* IrMoTa2 [P4/mmm]: DFT-HSE06 bulk elastic modulus 272 GPa
* Ti2Y2O7 [C2/m]: DFT-r2SCAN bulk elastic modulus 128 GPa; vs experiment: Ti2Y2O7 (Fd-3m): bulk modulus 204 GPa (high-pressure X-ray diffraction)
* ordered Ta0.5Nb3.5Al0.5Ga0.5Ge [P1]: DFT-PBEsol bulk elastic modulus 188 GPa
* HfCu2S3 [P21/m]: DFT-r2SCAN bulk elastic modulus 59 GPa
* Al2Ir2CoMnTi2 [P-4m2]: DFT-r2SCAN bulk elastic modulus 172 GPa
* γ-CuI [F-43m]: revPBE bulk elastic modulus 33 GPa; vs experiment: bulk modulus 35.5 GPa
* ordered AlSb0.5P0.5 [P-4m2]: DFT-r2SCAN bulk elastic modulus 70 GPa
* Cu2BiSbSe2S2 [Pmn21]: r2SCAN+D4 bulk elastic modulus 53 GPa
* PtIrSi2 [Pmc21]: DFT-PBEsol bulk elastic modulus 218 GPa
* Co5Pt2Fe2Mn [P4/mmm]: MACE-MPA-0 (machine-learned potential) bulk elastic modulus 179 GPa
* TlH2F10As [P21/c]: r2SCAN+rVV10 bulk elastic modulus 26 GPa
* Mg2BeS2Te [Cmc21]: PET-OMat-S (machine-learned potential) bulk elastic modulus 55 GPa
* NaCl-type SnTe: RPBE bulk elastic modulus 36 GPa; vs experiment: bulk modulus 44.7 GPa (cubic, single crystal, 150 K, from single-crystal elastic constants)
* TiIrBi [F-43m]: DFT-r2SCAN bulk elastic modulus 151 GPa
* Pt2NbZn [P4/mmm]: DFT (LDA) bulk elastic modulus 239 GPa
* CoZrGe [P63/mmc]: DFT-PBEsol bulk elastic modulus 167 GPa
* FeGeN2 [P63/mmc]: DFT-r2SCAN bulk elastic modulus 164 GPa
* Ce2Ru2Pb [Cmmm]: DFT-r2SCAN bulk elastic modulus 101 GPa
* Cr2AlScO6 [R3]: r2SCAN+U bulk elastic modulus 226 GPa
* La8Si3Te4S [R-3m]: r2SCAN+rVV10 bulk elastic modulus 61 GPa
* rock-salt SnAs [Fm-3m], at 1 GPa: DFT-PBEsol bulk elastic modulus 79 GPa
* PbNiZr half-Heusler: DFT-r2SCAN bulk elastic modulus 123 GPa
* ReSbO6 [P21/m]: DFT-r2SCAN bulk elastic modulus 76 GPa
* calcite (CaCO3): r2SCAN+rVV10, Reuss's bound, as under hydrostatic pressure bulk elastic modulus 82 GPa; vs experiment: bulk modulus 76.1 GPa (Brillouin spectroscopy)